Simulation summary

## O1 Zn1 (F-43m, #216), -1% (001) biaxial strain
r2SCAN meta-GGA results
electron effective mass: 0.18 m_e
measured: unstrained O1 Zn1 (P63mc): electron mass = 0.24 mₑ

## Cu1 Na1 Sn4 Te5 (I-4, #82)
r2SCAN meta-GGA results
electron effective mass: 0.27 m_e

## pyrite FeS2, at p = 5 GPa
DFT (PBE) results
electron effective mass: 0.36 m_e

## zinc-blende InP (F-43m), -1.5% biaxial strain in the (001) plane
vdW-DF-C09 results
electron effective mass: 0.04 m_e
measured: unstrained InP (zincblende, F-43m): electron mass = 0.078 m_e